First-principles data

r2SCAN+rVV10 gives C₆H₆Cl₂HgN₂O (P1̄) a formation energy of -0.18 eV/atom. r2SCAN predicts that CeCuOTe (P2₁/m) has a bulk modulus of 72 GPa. rev-vdW-DF2 gives PdSnSe4 (C2/m) (started as C2/m) (remark: without LO-TO splitting) a highest zone-center phonon frequency of 236 cm-1. HSE06 gives Fr3NaBrCl3 (Amm2) an onset of strong absorption (10 per μm) of 6.306 eV, a reflectance at 589 nm of 5.435 %, a refractive index at 589 nm of 1.608, an extinction coefficient at 589 nm of 0.000, a refractive index at 193 nm of 1.901 and an extinction coefficient at 193 nm of 0.166. r2SCAN gives Mn3B (I-4) an elastic constant (C11) of 257 GPa, an elastic constant (C12) of 101 GPa, an elastic constant (C13) of 49.8 GPa, an elastic constant (C33) of 285 GPa, an elastic constant (C44) of 131 GPa and an elastic constant (C66) of 145 GPa. r2SCAN predicts that WRh₅Zn₄ (P4/mmm) has a colour CIELAB (L*) of 79, a colour CIELAB (a*) of 2, a colour CIELAB (b*) of 2 and a colour CIELAB (C*) of 3. r2SCAN+D3(BJ) predicts that Au₂HgSnS₂Te₂ (Fmm2) has a density of states within about 0.2 eV of the Fermi level of 0.080 states/eV per atom. r2SCAN + spin-orbit coupling predicts that holes in Ag2GeF6 (P21/c) (remark: The holes are so heavy that they may hop rather than move in bands, which the calculation assumes) has a highest power factor over relaxation time (300 K) of 2.2 ×10¹⁰ W/(m K² s), a highest power factor over relaxation time (600 K) of 1.9 ×10¹⁰ W/(m K² s) and a highest power factor over relaxation time (900 K) of 1.6 ×10¹⁰ W/(m K² s). HSE06 + spin-orbit coupling gives conduction-band electrons in tetragonal magnesium orthotitanate a Seebeck coefficient at 300 K (doping 1e+18 per cm³) of -678 μV/K, a Seebeck coefficient at 300 K (doping 1e+19 per cm³) of -480 μV/K, a Seebeck coefficient at 300 K (doping 1e+20 per cm³) of -286 μV/K and a Seebeck coefficient at 300 K (doping 1e+21 per cm³) of -120 μV/K. Experimentally, GaN (F-43m) has a density of 6.095 g/cm³ (zincblende). Experimentally, GaN (wurtzite, P63mc) has a cohesive energy of 4.53 eV per atom. r2SCAN gives zinc-blende GaN (F-43m) an energy above hull of 7 meV/atom, a cohesive energy of 4.46 eV/atom and a density of 6.11 g/cm³. r2SCAN gives Ag₂HgGeSeS₃ (Cm) a mean electron effective mass of 0.12 m_e. When KAuPSe3 (C2/m) is measured, the band gap is 1.93 eV (powder, 295 K, diffuse reflectance absorption edge). HSE06 predicts that KAuPSe₃ (C2/m) has a computed band gap of 2.05 eV. r2SCAN gives Ba₇Nb₃O₁₅ (P1) a net magnetic moment of 0.04 μB/atom. r2SCAN predicts that CsNa(SH)₂ (I4/m) has a formation energy of -0.86 eV/atom. r2SCAN predicts that Sr₂Zn₃Si (Fmmm) has a wavelength (dip in reflectance) of 420 nm and a reflectance (dip in reflectance) of 27 %. PBEsol+DMFT gives Nb₃VP₄ (P3m1) a computed band gap of 0.00 eV. HSE06 gives Eu₂PdGe (Amm2) a computed band gap of 0.00 eV. HSE06 gives Zn4FeSe5 (Cm) a computed least direct gap of 2.63 eV. r2SCAN+rVV10 predicts that GeAs₄Se₈ (F4̄3m) has a computed least direct gap of 1.14 eV. r2SCAN predicts that EuPd₂As₂ (I4/mmm) has a largest spin moment within a sphere of 6.80 μB. Tersoff (force field) gives 2H-silicon carbide (P6₃mc) (-0.5% [112̄0] uniaxial strain) an energy relative to the unstrained cell of 0.397 meV/atom and a uniaxial stress, positive in tension of -2.529 GPa. When MoN2 (3-layer polytype, R3m) is measured, the bulk modulus is 77 GPa (powder, 300 K, synchrotron XRD in diamond-anvil cell). r2SCAN gives MoN2 (P-6m2) a bulk modulus of 349 GPa. r2SCAN gives Nb6GaC4 (Cmcm) a states at the Fermi level of 0.35 per eV per atom. r2SCAN predicts that MgPd₄P₂ (Cmmm) has a width of hyperbolic range of 0.00 eV and a mean interband ε2 from 800 to 2500 nm of 36.